Computed values

rhombohedral MnZn3Te4 (manganese zinc telluride) (R3m), uud spin arrangement by DFT (PBEsol) → highest spin magnetic moment among all atomic sites 4.127 μ_B, ΔE vs. the calculation with initially parallel spins -19.49 meV per Mn atom
monoclinic Na2FeGeS4 (C2), magnetic ordering: 120° spiral by DFT (PBEsol) → highest spin magnetic moment among all atomic sites 3.122 μ_B, ΔE vs. the FM-start solution 2.774 meV per Fe atom
monoclinic OsClBr3 (Cc) by r²SCAN+rVV10 → highest spin magnetic moment among all atomic sites 1.178 μ_B
triclinic CuV2O6 (copper metavanadate) (P-1) by SCAN+rVV10 → highest spin magnetic moment among all atomic sites 0.683 μ_B; vs observed: ordered moment = 0.7 μB (triclinic, for Cu, 0 K, powder neutron diffraction with NMR extrapolation)
trigonal TlNiAlF6 (thallium nickel aluminum fluoride) (P312) by hybrid DFT (HSE06) → highest spin magnetic moment among all atomic sites 1.790 μ_B